Calculated properties

Cu2Cd0.25Zn0.75GeS4 (space group Pmn21), random alloy by HSE06 => band gap from the valence band maximum to the conduction band edge near k = (0, 0, 0.34) 2.11 eV
Fe3Al (space group Fm-3m) by revPBE => elastic tensor component C11 161 GPa, elastic tensor component C12 148 GPa, elastic tensor component C13 148 GPa [observed: C11 = 179 GPa (sound velocities), C12 = 131 GPa (298 K)]
Zr8Bi (space group I4/mmm) by r2SCAN => CIELAB lightness 80, CIELAB a* 0.00, CIELAB yellow-blue coordinate b* 4, C* (CIELAB color) 4
LaLuAl2O6 (space group P4/mmm), 3 GPa by vdW-DF2 => computed minimum direct energy gap 3.739 eV
SrSiF (space group R-3m) by PBEsol (remark: without LO-TO splitting) => top zone-centre optical mode 408 1/cm
C9H3Cl3N4O5 (space group P21) by HSE06 => computed bandgap energy 3.69 eV
BaZn3O4 (space group I4/mcm) by r2SCAN => computed smallest direct gap 2.38 eV
Rb2Mg3Cl8 (space group C2/m) by r²SCAN+rVV10 => b-axis hole mass m_h,b 2.4 m0, effective mass of holes at 23° to the c-axis 12 m0, effective hole mass 16° away from the [101] direction 17 m0
V8MoCr2 (space group C2/m), (40-1) facet by r2SCAN => E_surf 2.70 J/m2
Mg2Ge2AsP3 (space group C2) by PBEsol => directionally averaged hole effective mass (harmonic mean) 0.242 m0, Hill shear modulus 28.84 GPa, Young's modulus (Voigt–Reuss–Hill average) 75.48 GPa, ω_max(Γ) of the simulation cell 376.2 1/cm, mixing enthalpy with respect to I-42d MgGeP2 and I-42d MgGeAs2 2.109 meV per atom, isotropic Poisson ratio (VRH) 0.308
Fe3Cr2V(PO4)6 (space group P1) by r²SCAN+U => distance to the convex hull 46 meV per atom, crystallographic density D_x 3.51 g/cm³
Y3Pt2Sn3 (space group Cmcm) by r2SCAN => C11 167 GPa, C12 60.7 GPa, C13 83.7 GPa, C22 172 GPa, C23 61.5 GPa, C33 148 GPa
Cu2WO4 (space group P-1), N substitutional on O (N_O), 2i site at (0.13, 0.66, 0.6), under the growth conditions most favorable for the defect by r²SCAN with HSE06 band edges (remark: further charges may be stable) => formation energy (E_F = E_g/2) 2.35 eV
CaCu3Sn4O12 (space group Im-3) by r²SCAN+U => computed smallest direct gap 2.21 eV
MgHg3Se4 (space group P-43m), Li substitutional on Hg (Li_Hg) by r²SCAN+rVV10 with HSE06 band edges => acceptor level (-/0) above E_v 0.03 eV, acceptor level (-/0) below E_c 0.74 eV
CuCrSnSe4 (space group Imma) by r2SCAN => C11 120 GPa, C12 37.4 GPa, C13 53.0 GPa, C22 127 GPa, C23 56.4 GPa, C33 108 GPa